DFT results

ZrF4 [P42/m] by DFT-r2SCAN => band-gap shift per unit pressure 16.2 meV/GPa, calculated volume deformation potential of the band gap a_V -1.72 eV, calculated direct band gap deformation potential ∂E_g,dir/∂ln V -1.73 eV, bulk modulus B 106 GPa
alpha-Mg3Bi2 [P-3m1] by r²SCAN+rVV10 => band-gap shift per unit pressure 27.2 meV/GPa, calculated volume deformation potential of the band gap a_V -1.15 eV, calculated direct band gap deformation potential ∂E_g,dir/∂ln V -4.41 eV, bulk modulus B 42.3 GPa; vs experiment: bulk modulus = 37 GPa (trigonal CaAl2Si2-type, 300 K, equation of state fit to powder XRD)
TlAlF4 (thallium tetrafluoroaluminate) [#140] by DFT-r2SCAN => band-gap shift per unit pressure -6.4 meV/GPa, calculated volume deformation potential of the band gap a_V 0.36 eV, calculated direct band gap deformation potential ∂E_g,dir/∂ln V 0.36 eV, bulk modulus B 56.3 GPa
Cr2MoO6 [#136] by r²SCAN+U => band-gap shift per unit pressure -11.7 meV/GPa, calculated volume deformation potential of the band gap a_V 2.64 eV, calculated direct band gap deformation potential ∂E_g,dir/∂ln V 2.37 eV, logarithmic derivative of the magnetic moment with respect to volume 0.29, bulk modulus B 226 GPa
Sr2LaCu2GaO7 [#46] by DFT-r2SCAN => band-gap shift per unit pressure 1.6 meV/GPa, calculated volume deformation potential of the band gap a_V -0.20 eV, calculated direct band gap deformation potential ∂E_g,dir/∂ln V -0.87 eV, logarithmic derivative of the magnetic moment with respect to volume 0.20, bulk modulus B 124 GPa
K2LiInMo3O12 [#4] by DFT-r2SCAN => band-gap shift per unit pressure -12.0 meV/GPa, calculated volume deformation potential of the band gap a_V 0.45 eV, calculated direct band gap deformation potential ∂E_g,dir/∂ln V 0.26 eV, bulk modulus B 37.7 GPa
CoMnO4 [#12] by r²SCAN+U+rVV10 => band-gap shift per unit pressure -43.1 meV/GPa, calculated volume deformation potential of the band gap a_V 1.84 eV, calculated direct band gap deformation potential ∂E_g,dir/∂ln V 1.76 eV, logarithmic derivative of the magnetic moment with respect to volume 0.18, bulk modulus B 42.6 GPa
CsNH2SO3 (cesium sulfamate) [#14] by DFT-r2SCAN => band-gap shift per unit pressure 205 meV/GPa, calculated volume deformation potential of the band gap a_V -3.25 eV, calculated direct band gap deformation potential ∂E_g,dir/∂ln V -3.31 eV, bulk modulus B 15.8 GPa
Ti2ON2 [#1] by DFT-r2SCAN => band-gap shift per unit pressure -4.6 meV/GPa, calculated volume deformation potential of the band gap a_V 1.04 eV, calculated direct band gap deformation potential ∂E_g,dir/∂ln V 1.04 eV, bulk modulus B 228 GPa
CrTi5(PO4)6 [#1] by r²SCAN+U => band-gap shift per unit pressure 17.4 meV/GPa, calculated volume deformation potential of the band gap a_V -2.59 eV, calculated direct band gap deformation potential ∂E_g,dir/∂ln V -2.69 eV, logarithmic derivative of the magnetic moment with respect to volume 0.12, bulk modulus B 149 GPa
GeMoO4 [#109] by r²SCAN+U => band-gap shift per unit pressure -2.3 meV/GPa, calculated volume deformation potential of the band gap a_V 0.57 eV, calculated direct band gap deformation potential ∂E_g,dir/∂ln V -0.37 eV, logarithmic derivative of the magnetic moment with respect to volume 0.25, bulk modulus B 244 GPa
Ni2Al2Se5 [#164] by r²SCAN+rVV10 => band-gap shift per unit pressure -41.4 meV/GPa, calculated volume deformation potential of the band gap a_V 1.68 eV, calculated direct band gap deformation potential ∂E_g,dir/∂ln V 0.62 eV, logarithmic derivative of the magnetic moment with respect to volume 0.22, bulk modulus B 40.6 GPa
Ag2Hg7P8Br6 [C2/m] by DFT-r2SCAN => band-gap shift per unit pressure 10.4 meV/GPa, calculated volume deformation potential of the band gap a_V -0.53 eV, calculated direct band gap deformation potential ∂E_g,dir/∂ln V 0.55 eV, bulk modulus B 50.8 GPa
C38H24Co2N6O10 [#2] by r²SCAN+rVV10 => band-gap shift per unit pressure -24.8 meV/GPa, calculated volume deformation potential of the band gap a_V 0.42 eV, calculated direct band gap deformation potential ∂E_g,dir/∂ln V 0.09 eV, logarithmic derivative of the magnetic moment with respect to volume 0.00, bulk modulus B 16.8 GPa
BaSeS2 [#15] by r²SCAN+rVV10 => band-gap shift per unit pressure 6.4 meV/GPa, calculated volume deformation potential of the band gap a_V -0.09 eV, calculated direct band gap deformation potential ∂E_g,dir/∂ln V -0.40 eV, bulk modulus B 14.0 GPa
MgV3O6 [P1] by r²SCAN+U => band-gap shift per unit pressure -48.4 meV/GPa, calculated volume deformation potential of the band gap a_V 3.51 eV, calculated direct band gap deformation potential ∂E_g,dir/∂ln V 3.23 eV, logarithmic derivative of the magnetic moment with respect to volume 0.19, bulk modulus B 72.5 GPa
C3H4N4 [P-1] by r²SCAN+rVV10 => band-gap shift per unit pressure -89.9 meV/GPa, calculated volume deformation potential of the band gap a_V 1.38 eV, calculated direct band gap deformation potential ∂E_g,dir/∂ln V 1.38 eV, bulk modulus B 15.3 GPa
Ba2ZnGe2O7 [#113] by DFT-r2SCAN => band-gap shift per unit pressure 43.8 meV/GPa, calculated volume deformation potential of the band gap a_V -3.66 eV, calculated direct band gap deformation potential ∂E_g,dir/∂ln V -2.79 eV, bulk modulus B 83.6 GPa
Ba6Sc2W3O18 [#166] by DFT-r2SCAN => band-gap shift per unit pressure -2.0 meV/GPa, calculated volume deformation potential of the band gap a_V 0.24 eV, calculated direct band gap deformation potential ∂E_g,dir/∂ln V 0.34 eV, bulk modulus B 125 GPa
BaMn2(P2O7)2 [#2] by r²SCAN+U => band-gap shift per unit pressure 14.9 meV/GPa, calculated volume deformation potential of the band gap a_V -0.82 eV, calculated direct band gap deformation potential ∂E_g,dir/∂ln V -0.90 eV, logarithmic derivative of the magnetic moment with respect to volume 0.09, bulk modulus B 55.2 GPa
Cu2InBSe4 [#82] by DFT-r2SCAN => band-gap shift per unit pressure 55.6 meV/GPa, calculated volume deformation potential of the band gap a_V -4.17 eV, calculated direct band gap deformation potential ∂E_g,dir/∂ln V -4.17 eV, bulk modulus B 75.1 GPa
Mg2CoNb2O8 [#15] by r²SCAN+U => band-gap shift per unit pressure -22.6 meV/GPa, calculated volume deformation potential of the band gap a_V 3.42 eV, calculated direct band gap deformation potential ∂E_g,dir/∂ln V 3.57 eV, logarithmic derivative of the magnetic moment with respect to volume -0.02, bulk modulus B 151 GPa
perovskite thulium manganite by r²SCAN+U (remark: 4f levels left out; 4f moments left out) => band-gap shift per unit pressure -19.6 meV/GPa, calculated volume deformation potential of the band gap a_V 3.59 eV, calculated direct band gap deformation potential ∂E_g,dir/∂ln V 3.52 eV, logarithmic derivative of the magnetic moment with respect to volume 0.16, bulk modulus B 183 GPa
RbSrIrH6 [F-43m] by DFT-r2SCAN => band-gap shift per unit pressure 16.9 meV/GPa, calculated volume deformation potential of the band gap a_V -0.60 eV, calculated direct band gap deformation potential ∂E_g,dir/∂ln V -0.91 eV, bulk modulus B 35.6 GPa
CH4N5Cl [#9] by r²SCAN+rVV10 => band-gap shift per unit pressure -37.1 meV/GPa, calculated volume deformation potential of the band gap a_V 0.49 eV, calculated direct band gap deformation potential ∂E_g,dir/∂ln V 0.84 eV, bulk modulus B 13.3 GPa
LaMgInTe3 [#63] by r²SCAN+rVV10 => band-gap shift per unit pressure -143 meV/GPa, calculated volume deformation potential of the band gap a_V 3.29 eV, calculated direct band gap deformation potential ∂E_g,dir/∂ln V 2.56 eV, bulk modulus B 23.0 GPa
BaSm2CuO5 [#62] by DFT-r2SCAN (remark: 4f levels left out; 4f moments left out) => band-gap shift per unit pressure 0.8 meV/GPa, calculated volume deformation potential of the band gap a_V -0.10 eV, calculated direct band gap deformation potential ∂E_g,dir/∂ln V 0.14 eV, logarithmic derivative of the magnetic moment with respect to volume 0.05, bulk modulus B 124 GPa
alpha-Li4Zn(PO4)2 by DFT-r2SCAN => band-gap shift per unit pressure 56.1 meV/GPa, calculated volume deformation potential of the band gap a_V -3.66 eV, calculated direct band gap deformation potential ∂E_g,dir/∂ln V -3.66 eV, bulk modulus B 65.2 GPa
BaSi(AsO4)2 [C2/m] by DFT-r2SCAN => band-gap shift per unit pressure 41.4 meV/GPa, calculated volume deformation potential of the band gap a_V -2.72 eV, calculated direct band gap deformation potential ∂E_g,dir/∂ln V -1.05 eV, bulk modulus B 65.8 GPa
SnAs2Se4 [#166] by r²SCAN+rVV10 => band-gap shift per unit pressure -74.9 meV/GPa, calculated volume deformation potential of the band gap a_V 2.81 eV, calculated direct band gap deformation potential ∂E_g,dir/∂ln V 5.71 eV, bulk modulus B 37.6 GPa
C40H26Br2 [#5] by r²SCAN+rVV10 => band-gap shift per unit pressure -120 meV/GPa, calculated volume deformation potential of the band gap a_V 1.27 eV, calculated direct band gap deformation potential ∂E_g,dir/∂ln V 0.59 eV, bulk modulus B 10.5 GPa
MnFeS2 [P-4m2] by r²SCAN+rVV10 => band-gap shift per unit pressure -72.4 meV/GPa, calculated volume deformation potential of the band gap a_V 1.70 eV, calculated direct band gap deformation potential ∂E_g,dir/∂ln V 1.27 eV, logarithmic derivative of the magnetic moment with respect to volume 0.10, bulk modulus B 23.5 GPa